DFT results

Crystal; Symmetry; Case; Method; Remark; Highest zone-center phonon [cm⁻¹]; experimental value
MgCrF5; #15; -; r2SCAN+U; without LO-TO splitting; 663; -
HfSiC2; #8; -; PET-OMAD-S (machine-learned potential); without LO-TO splitting; 772; -
LaRhTe; #216; -; r2SCAN meta-GGA; without LO-TO splitting; 152; -
Ba5Ru2O9(O2); C2/c; -; r2SCAN meta-GGA; without LO-TO splitting; 872; -
Ti3Se; #167; -; DFT-LDA; without LO-TO splitting; 377; -
V2CrMn; #123; -; HSE06 hybrid DFT; without LO-TO splitting; 340; -
potassium thiobenzoate (C7H5KOS); #15; -; r2SCAN+rVV10; without LO-TO splitting; 3189; -
InGa4P2As3; #160; -; r2SCAN meta-GGA; without LO-TO splitting; 374; -
zinc selenide (ZnSe); #160; +2% biaxial strain in the (0001) plane; PET-OMat-S (machine-learned potential); without LO-TO splitting; 221; unstrained ZnSe (zinc blende, F-43m): highest zone-centre phonon 205 cm⁻¹ (powder, 300 K, Raman scattering)
beryllium titanate (BeTiO3); #148; -; r2SCANh; without LO-TO splitting; 776; -
gadolinium iodate (Gd(IO3)3); #14; -; r2SCAN meta-GGA; without LO-TO splitting; 871; -
TiVGe; #129; -; SevenNet-0 (machine-learned potential); without LO-TO splitting; 258; -
Sr3CoON2; #123; -; r2SCAN meta-GGA; without LO-TO splitting; 742; -
SrBe4SnO7; #186; -; r2SCAN+rVV10; without LO-TO splitting; 964; -
Pd2RhAl; #123; -; PET-OMat-S (machine-learned potential); without LO-TO splitting; 244; -
Cu10InSn; #12; -; PET-OMat-S (machine-learned potential); without LO-TO splitting; 232; -
Ca3Pd2Au; P4/mmm; -; PET-MAD-S 1.6 (machine-learned potential); without LO-TO splitting; 225; -
NbPt2; I4/mmm; -; DFT (PBEsol); without LO-TO splitting; 178; -
rock-salt scandium nitride; -; +3% uniaxial strain along [111]; SOGGA; without LO-TO splitting; 302; ScN (Fm-3m): highest zone-centre phonon 340.7 cm⁻¹ (film, spectroscopic ellipsometry)
Ag2Zn; #139; -1.2% biaxial strain in the (100) plane; HSE12s; without LO-TO splitting; 157; -
SnSi3; #44; +0.8% uniaxial strain along [001]; GFN1-xTB (tight binding); without LO-TO splitting; 456; -
La3Cu; #123; -; PET-OMat-S (machine-learned potential); without LO-TO splitting; 101; -
L12 CrPt3; Pm-3m; -; rVV10; without LO-TO splitting; 193; -
HgZn3S2Se2; #160; -; Stillinger-Weber (force field); without LO-TO splitting; 452; -